Calculated properties

[HSE06] Zn0.257Cd0.743Se (space group F-43m), disordered solid solution: calculated E_gap with SO coupling = 1.58 eV, calculated bowing parameter b of the energy gap = 0.38 eV
[r2SCAN+rVV10] K(110) on WC-terminated ζ-Fe2N-type W2C(110): separation work = 1.28 J/m^2, work of adhesion (lesser of the work of separation and twice the metal surface energy) = 0.26 J/m^2, contact angle (CA) = 0 degrees, equilibrium interfacial distance d0 = 1.99 angstrom
[r²SCAN] Nb1.333Ti3.667Te4 (space group I4/m), disordered solid solution: average magnitude of the local Ti spin moment (atomic spheres) = 0.84 Bohr magnetons, average magnitude of the local Nb spin moment (atomic spheres) = 0.31 Bohr magnetons
[r²SCAN] LiNbO2 (space group P-6m2): volume = 9.6 A^3/atom [observed: LiNbO2 (P63/mmc): volume 9.66 Å³/atom (diffraction)]
[HSE06] CsNi3ScHf2Te6 (space group P31m): calculated band-gap energy = 1.10 eV
[r²SCAN] Rb7Au5O2 (space group Immm): principal EFG component Vzz at the O site = 10.6 ×10²¹ V/m², EFG asymmetry (O) = 0.04, O NQCC (absolute value) = 6.55 MHz, highest zero-field quadrupole resonance frequency of the O nuclei = 1.97 MHz
[r2SCAN+U+rVV10] Ti2IBr2Cl (space group Pmn21): calculated Eg^dir = 2.20 eV, calculated E_gap with SO coupling = 2.04 eV
[r2SCAN+rVV10] a-Si0.59C0.3H0.11 (2.535 g/cm3) (remark: a learned potential made the glass): harmonic phonon specific heat at 100 K = 0.222 J g⁻¹ K⁻¹, harmonic phonon specific heat at 150 K = 0.395 J g⁻¹ K⁻¹, harmonic phonon specific heat at 200 K = 0.545 J g⁻¹ K⁻¹, harmonic phonon specific heat at 250 K = 0.668 J g⁻¹ K⁻¹, harmonic phonon specific heat at 300 K = 0.765 J g⁻¹ K⁻¹, harmonic phonon specific heat at 400 K = 0.901 J g⁻¹ K⁻¹
[r²SCAN] CaCu2O3 (space group Pmmn): volume = 12.2 A^3/atom
[r²SCAN] WNi9Sb2 (space group P4/mmm): partial DOS of W 5d states at EF per eV and W atom = 1.52, partial DOS of Ni 3d states at EF per eV and Ni atom = 0.77, partial DOS of Sb 5s states at EF per eV and Sb atom = 0.030, partial DOS of Sb 5p states at EF per eV and Sb atom = 0.48
[HSE06] C12H11N3O3 (space group P-1): calculated Eg^dir = 3.59 eV, calculated E_gap with SO coupling = 3.50 eV
[r2SCAN+rVV10] non-crystalline silver-selenium (10 at.% Ag and 90 at.% Se) (remark: a learned potential made the glass; its conductivities tend to be high): k_min(300 K) in the Cahill-Pohl model = 0.27 W/(m·K), high-temperature minimum thermal conductivity (Cahill model) = 0.28 W/(m·K), vL = 2.24 km/s, transverse elastic wave velocity = 1.16 km/s